* lanthanum rhodium silicide LaRh3Si2 in P6/mmm: DFT (r2SCAN) theoretical density 8.39 g/cc, total DOS at the Fermi energy 0.23 per eV per atom
* rock-salt ScN in Fm-3m, +2.25% biaxial strain in the (001) plane: WC V/N 11.6 Å³ per atom; vs experimental value: unstrained ScN (Fm-3m): volume = 11.46 Å³/atom (diffraction)
* beryllium-doped BP with a dopant concentration of 10^18.95 cm⁻³, grown at 1100 °C and anion share 0.35: r2SCAN (remark: in holes, at the solubility limit) base-10 logarithm of the doping limit per cm³ 19.35
* KCuThSe3 in Cmcm: r2SCAN+rVV10 ΔE_f -1.53 eV/atom
* Ca3MgTiN4 in Pnna: hybrid DFT (HSE06) calculated direct gap E_g^dir 3.25 eV
* α-Ta2C in P-3m1, -2.4% (0001) biaxial strain: DFT (PBEsol) lattice strain perpendicular to the (0001) planes 1.433 %
* Sr3B2Se6 in Pnnm: r2SCAN+rVV10 V/N 29.1 Å³ per atom
* CrB-type NiB, (001) plane strained biaxially by +3%, remaining dimensions unchanged: DFT (PBEsol) lowest q = 0 optical phonon frequency ν_opt (minus sign if imaginary) 182.3 cm-1, electron-phonon coupling strength λ 0.255, mean free path of electrons at 300 K 9.462 nm
* beryllium aluminum chromium oxide Be2AlCrO5 in Cc: DFT (PBE) compression modulus 190 GPa
* barium samarium tantalum oxide Ba2SmTaO6 in R-3: DFT (r2SCAN) (remark: without LO-TO splitting) maximum zone-center phonon frequency (no LO-TO splitting) 807 cm-1
* KNaB2C2N2H6 in P-3m1: hybrid DFT (HSE06) calculated direct gap E_g^dir 7.20 eV, theoretical density 1.21 g/cc
* YAB (YAl3(BO3)4): DFT (r2SCAN) calculated direct gap E_g^dir 6.16 eV; vs experimental value: optical gap = 7.5 eV (ultraviolet transmission cutoff)
* rock salt BaO, 6 GPa: DFT (r2SCAN) V/N 19.9 Å³ per atom
* Ca4Ga3Al3O13 in P-43n: DFT (r2SCAN) net magnetization 0.00 μB per atom
* lanthanum aluminum hydride LaAlH6 in R-3m: DFT (r2SCAN) V/N 9.7 Å³ per atom
* Rb3GeOS2 in C2/m: r2SCAN+rVV10 ΔE_f -1.35 eV/atom